First-principles data

Crystal; Space group; Case; measured; Functional; Remark; Magnetic moment per atom [Bohr magnetons per atom]
FeAl7W8O32; Cm; -; -; r2SCAN+U; the magnetic order is undecided; 0.10
strontium chromium rhenium oxide; Fm-3m; -; Sr2CrReO6 (Fm-3m): saturation moment per atom = 0.129 μB (film, magnetometry); r2SCAN+U; -; 0.10
Lu2O3; Pnma; -; -; r²SCAN; -; 0.00
Mg8(TeO4)(SO4)7; Cm; -; -; r2SCAN0; -; 0.00
Co6Ni4Pd3Cu11; I4/mmm; -; -; r²SCAN; the magnetic order is undecided; 0.57
Mn3Pd2; Immm; -; -; r²SCAN; -; 0.00
Nb3Rh; P4/mmm; -; -; r²SCAN; -; 0.00
Ti5Co4Ga; P4/mmm; -; -; r²SCAN; -; 0.47
Ba7B30; P4/mmm; -; -; r2SCAN+rVV10; -; 0.00
Ac2PaN4; Pbam; -; -; r²SCAN; -; 0.11
Ag2CrSe2F; Pmmn; ferromagnetic; -; AM05; -; 0.50
Mn5SeTe4; I-4m2; on the lattice of Cd5SeTe4; -; r²SCAN; -; 2.50
kosmochlor (NaCrSi2O6); -; -; -; revPBE; in its own antiferromagnetic order; 0.00
LaSc3Fe; Pm-3m; -; -; r²SCAN; -; 0.00
quaternary Heusler VFeCoSi; -; -; VFeCoSi (alloy, Fm-3m): saturation moment per atom = 0.525 μB (film, 10 K, saturation magnetisation); HSE; doubtful; 0.50
Na4Pa3NpN8; R-3m; -; -; r²SCAN; -; 0.12
Ag2UO4; Cmce; -; -; r²SCAN; -; 0.00
GdHg3Cd12PS15; R3m; -; -; r2SCAN+rVV10; the magnetic order is undecided; 0.22
In3O2(OH)4F; P21; -; -; HSE06+D3; -; 0.00
CuZn3; P63/mmc; -; -; r²SCAN; -; 0.00
orthorhombic europium manganite; -; -; -; HSE; -; 0.40
Ti3InO; Pm-3m; -; -; r²SCAN; the magnetic order is undecided; 0.62
Zr5Co2Rh; I4/mcm; -; -; r²SCAN; -; 0.00
Bi2ZnVO6; Cm; -; -; r2SCAN+U; -; 0.00
Ba2UMnS6; Fm-3m; +1% uniaxial strain along [110]; -; r²SCAN; -; 0.50
dititanium trioxide; Immm; -; -; HSE; -; 0.00
SrRuFeO6; P312; -; -; GGA-PBEsol; doubtful: a reported test of magnetic order or of stability may not show what is said of it; 0.01
Ca3Cu2V3O12; I41/acd; -; -; r2SCAN+U; -; 0.05
Fr2PuO4; I4/mmm; -; -; r2SCAN+U; -; 0.00
MgSnAsP; Cc; -; -; r²SCAN; -; 0.00
Sr3CaFe4O12; Amm2; -; -; r²SCAN; -; 0.77
LiV2I6; C2; -; -; r2SCAN+U+rVV10; -; 0.56